## trigonal scandium chromium arsenide ScCr$_{2}$As$_{2}$ in P$\bar{3}$m1
r2SCAN+rVV10 results
maximum local moment m$_{max}$: 3.01 μ_B
saturation magnetisation μ_0M_s: 0.00 T
magnitude of the spin polarisation P at the Fermi energy: 0.00 %

## monoclinic cobalt aluminum boride CoAlB in C2/m
DFT-r2SCAN results
maximum local moment m$_{max}$: 0.67 μ_B
saturation magnetisation μ_0M_s: 0.15 T
magnitude of the spin polarisation P at the Fermi energy: 42 %
energy gain of the FM state over the most stable alternative spin configuration: 5 meV per magnetic atom

## monoclinic strontium titanium carbide SrTiC in P2$_{1}$/m
DFT-r2SCAN results
maximum local moment m$_{max}$: 0.09 μ_B
saturation magnetisation μ_0M_s: 0.02 T
magnitude of the spin polarisation P at the Fermi energy: 7 %

## hexagonal barium iridium nitride Ba$_{3}$IrN$_{3}$ in P6$_{3}$/m
DFT-r2SCAN results
maximum local moment m$_{max}$: 0.18 μ_B
saturation magnetisation μ_0M_s: 0.00 T
magnitude of the spin polarisation P at the Fermi energy: 0.00 %
energy gain of the FM state over the most stable alternative spin configuration: -21 meV per magnetic atom

## trigonal gallium chromium sulfide GaCr$_{3}$S$_{6}$ in P3m1
DFT-r2SCAN results
remark: the magnetic order is undecided
maximum local moment m$_{max}$: 2.75 μ_B
saturation magnetisation μ_0M_s: 0.09 T
magnitude of the spin polarisation P at the Fermi energy: 98 %
energy gain of the FM state over the most stable alternative spin configuration: -6 meV per magnetic atom

## V2SiO4 in Fd-3m
r2SCAN+U results
maximum local moment m$_{max}$: 2.14 μ_B
saturation magnetisation μ_0M_s: 0.00 T
energy gain of the FM state over the most stable alternative spin configuration: -350 meV per magnetic atom

## cubic titanium manganese antimonide TiMnSb in F$\bar{4}$3m
DFT-r2SCAN results
maximum local moment m$_{max}$: 3.13 μ_B
saturation magnetisation μ_0M_s: 0.35 T
magnitude of the spin polarisation P at the Fermi energy: 18 %

## orthorhombic rubidium iron oxide RbFeO$_{2}$ in Pna2$_{1}$
r2SCAN+U results
maximum local moment m$_{max}$: 3.67 μ_B
saturation magnetisation μ_0M_s: 0.00 T
energy gain of the FM state over the most stable alternative spin configuration: -333 meV per magnetic atom
measured: RbFeO2 (Pbca): ordered moment = 3.925 μB (for Fe, neutron powder diffraction)